Simulation summary

At the a hybrid's calculation of manganese's light (HSE06 ΔSCF on r2SCAN+U's structure, scaled to measurement) level, trigonal MgHfCl$_6$ (P-31c) shows an energy of Mn²⁺'s emission of 1.864 eV.